{"formula": "GdBeB", "sg": "No. 194", "xc": "r²SCAN", "volume [Å³ per atom]": 14.6}
{"formula": "cubic InP", "sg": "No. 216", "case": "-2% uniaxial strain along [111]", "xc": "GGA-PBEsol", "remark": "without LO-TO splitting", "highest zone-center phonon frequency [cm⁻¹]": 302, "experiment": "unstrained InP (zinc blende, F-43m): highest zone-centre phonon 305 cm⁻¹ (single crystal, 300 K, Raman scattering)"}